First-principles data

r2SCAN predicts that the (10-11) surface of Ca<sub>3</sub>GeN<sub>3</sub> (R-3, #148) (terminated by Ca over N, from the bulk band edges) has a valence band maximum below the vacuum level of 2.64 eV. r2SCAN gives CsF<sub>8</sub>H<sub>2</sub>Tc (P-1, #2) a V<sub>zz</sub> at the Cs nucleus of -3.82 ×10²¹ V/m², an EFG asymmetry parameter η at the Cs site of 0.91, a Cs quadrupolar coupling magnitude of 0.317 MHz, a max. NQR freq. (Cs) of 0.062 MHz, a V<sub>zz</sub> at the Tc nucleus of -11.8 ×10²¹ V/m² and an EFG asymmetry parameter η at the Tc site of 0.06. HSE06 predicts that Ag2H2P2O7 (Fddd) has a theoretical E<sub>g</sub> (direct) of 4.02 eV and a theoretical fundamental gap including spin–orbit effects of 3.97 eV. r2SCAN gives CaCoSn<sub>2</sub> (Cmcm, #63) an atomic volume of 21.3 A^3/atom. HSE06 predicts that AgAlS2 (P3m1) (+4.5% shear strain between [1-100] and [0001]) has a theoretical min. direct gap of 2.910 eV, a harmonic average of the effective mass of holes over crystal directions of 0.660 m_0, an E<sub>strained</sub> − E<sub>unstrained</sub> of 2.626 meV atom⁻¹ and a stress in shear of 1.016 GPa. Measurements on unstrained AgAlS2 (chalcopyrite, I-42d) find a band gap of 3.13 eV. r2SCAN+U gives NiFeCrO4 (P4122) an electron effective mass in the ab plane of 13 m_0 and a m<sub>e</sub>* along c of 14 m_0. r2SCAN with HSE06 band edges predicts that Ni on Cd's site in Cd3BeS4 (I-42m) (site 2a at 0 0 0, in the growth that favours it most) has a formation energy at the VBM for charge state +2 of 0.85 eV, a formation energy at the VBM for charge state +1 of 0.24 eV, a formation energy at the VBM for charge state 0 of 0.61 eV and a formation energy at the VBM for charge state -1 of 2.82 eV. PBEsol predicts that Au<sub>5</sub>Ta (P-62m, #189) has an electron-phonon resistivity at 300 K of 14.2 μΩ-cm. r2SCAN+rVV10 predicts that PtSe<sub>2</sub>TeY<sub>4</sub> (P2/m, #10) has an elastic tensor component C<sub>46</sub> of 19.8 GPa. PET-MAD-S 1.6 (machine-learned potential) predicts that HfMg<sub>2</sub>O<sub>4</sub> (Fd-3m, #227) (P = 8 GPa) has an atomic volume of 10.8 A^3/atom. r2SCAN gives neutral Ni<sub>As</sub> in gersdorffite (nickel arsenic sulfide) (P2<sub>1</sub>3, #198) (24 atoms/cell) an average outward displacement of the defect's nearest neighbors of 0.031 Å and a maximum host-atom displacement of 0.057 Å. r2SCAN+rVV10 predicts that C<sub>7</sub>H<sub>7</sub>CeN<sub>2</sub>O<sub>8</sub> (P-1, #2) has a saturation magnetisation μ_0M_s of 0.046 T. r2SCAN+rVV10 predicts that C<sub>22</sub>H<sub>36</sub>MnN<sub>6</sub>O<sub>12</sub> (P-1, #2) has a V<sub>zz</sub> at the Mn nucleus of 5.41 ×10²¹ V/m², an EFG asymmetry parameter η at the Mn site of 0.85, a Mn quadrupolar coupling magnitude of 43.2 MHz and a max. NQR freq. (Mn) of 11.7 MHz. r2SCAN+U gives Ac<sub>6</sub>O<sub>12</sub>Pu (R-3, #148) an average QTAIM charge of Ac of 2.26 e, an average QTAIM charge of Pu of 2.65 e and an average QTAIM charge of O of -1.35 e. r2SCAN predicts that AlMgZn<sub>2</sub> (Cmcm, #63) has a ⟨V<sub>Bader</sub>⟩(Mg) of 6.8 Å3, a ⟨V<sub>Bader</sub>⟩(Zn) of 22.2 Å3 and a ⟨V<sub>Bader</sub>⟩(Al) of 17.1 Å3. r2SCAN+rVV10 predicts that CaCeO<sub>8</sub>V<sub>2</sub> (I-4m2, #119) has a net magnetic moment μ of 0.00 μB per atom. r2SCAN+rVV10 gives neutral V<sub>As</sub> in ordered CdGe<sub>0.5</sub>Si<sub>0.5</sub>As<sub>2</sub> (I-4, #82) (at the As-rich extreme) an unrelaxed formation energy E<sub>f</sub> of 2.95 eV. r2SCAN predicts that SrBeF4 (P21/c) has an electron–LO-phonon coupling constant α<sub>e</sub> of 4.51, a polaron binding energy for electrons of 222 meV, a polaronic electron mass of 1.7 m_0 and an effective longitudinal optical phonon frequency of 46 meV. r2SCAN gives FeO<sub>6</sub>PtSr<sub>2</sub> (P2<sub>1</sub>/c, #14) a net magnetic moment μ of 0.00 μB per atom. HSE06 predicts that aluminum antimonide (AlSb) (Cmcm, #63) (remark: without LO-TO splitting) has an ω<sub>max</sub>(Γ) of 246 cm-1. As measured, AlSb (F-43m) has a highest zone-centre phonon of 319 cm⁻¹ (infrared reststrahlen reflectivity). RPA+ on HSE06's orbitals gives Al migration by the vacancy mechanism in Si (diamond-cubic, on Si's site, paired with a vacancy of Si, charge -1) (remark: In r2SCAN, at the lowest form, the triplet lies only +0.06 eV from the closed shell before it relaxes, and it has a path only in the smaller cell; HSE06's own value at that k-point differs by 0.32 eV from that with the cell's usual sampling, so the defect's levels disperse or its state differs; The program warned of gap_may_close; this method missed its lab check) a 3D migration barrier of 1.68 eV. r2SCAN+rVV10 predicts that Cs<sub>2</sub>CuCmBr<sub>6</sub> (Fm-3m, #225) has an atomic volume of 33.0 A^3/atom. r2SCAN + SOC gives CoPt<sub>2</sub>Ti (P4/mmm, #123) a cobalt orbital moment m<sub>orb</sub> for S ∥ c of 0.050 Bohr magnetons and a Ti orbital moment for magnetization along the a axis of 0.010 Bohr magnetons. PBEsol gives orthorhombic nickel germanide (+1% axial strain in the [001] direction) an atomic volume of 13.2 A^3/atom. Measurements on unstrained NiGe (Pnma) find a volume of 13.40 Å³/atom (diffraction). r2SCAN+U gives CaLa<sub>2</sub>Mn<sub>3</sub>O<sub>9</sub> (P-3c1, #165) a Fermi-level density of states of 0.090 per eV per atom. r2SCAN+rVV10 predicts that the MoC(10-10)/BiInO<sub>3</sub>(010) interface has a shortest interfacial contact distance of 1.34 Å and an interface dipole of 0.92 eV. LDA predicts that AlGaMgSe<sub>2</sub>Te<sub>2</sub> (P1, #1) has an electron effective mass of 0.17 m_0. r2SCAN+U gives NaNdFeWO6 (P21) a m<sub>e</sub>* (DOS) of 12 m_0, a 300 K effective density of conduction-band states N<sub>C</sub> of 1.1e+21 cm^-3, a spacing of the two lowest conduction bands in the spin channel of the CBM of 0.00 eV, a m<sub>h</sub> of 7.7 m_0, a density-of-states mass m<sub>d</sub>* for holes of 16 m_0 and a N<sub>v</sub> at 300 K of 1.5e+21 cm^-3. LDA gives AsK<sub>2</sub>NbO<sub>6</sub> (Fm-3m, #225) a theoretical band gap E<sub>g</sub> of 1.76 eV. r2SCAN predicts that La2AgZn4Ga3 (P-4m2) has a G-modulus of 43.1 GPa, a Young's modulus (Y) of 110 GPa, a Poisson's ratio ν of 0.27, a crystal density of 7.17 g/cc, a bulk modulus of elasticity of 79.9 GPa and a universal anisotropy index A^U of 0.41. r2SCAN gives silver(II) fluoride (AgF<sub>2</sub>) (Cmce, #64) a n(Ag 4d) per atom summed over filled states of 9.3, an occupied Ag 4d band center relative to the valence band maximum of -2.49 eV, a n(F 2p) per atom summed over filled states of 5.6 and an occupied F 2p band center relative to the valence band maximum of -3.45 eV. r2SCAN gives BaNNi (P4/mmm, #123) a n(Ba 5p) per atom summed over filled states of 6.0, a normalized first moment of the occupied Ba 5p projected density of states about E<sub>F</sub> of -13.49 eV, a n(Ni 3d) per atom summed over filled states of 8.6, a normalized first moment of the occupied Ni 3d projected density of states about E<sub>F</sub> of -2.27 eV, a n(N 2p) per atom summed over filled states of 4.4 and a normalized first moment of the occupied N 2p projected density of states about E<sub>F</sub> of -3.84 eV.